Calculated properties

r2SCAN+U gives lithium chromite (space group No. 12) a volume of 8.5 Å^3/atom. In the lab, LiCrO2 (R-3m) shows a volume of 8.76 Å³/atom (diffraction).

PET-OMat-S (machine-learned potential) predicts that gray tin (elemental tin) (+0.8% isotropic strain within the (110) plane) has a volume of 37.2 Å^3/atom. When unstrained Sn (Fd-3m) is measured, the volume is 34.19 Å³/atom (diffraction).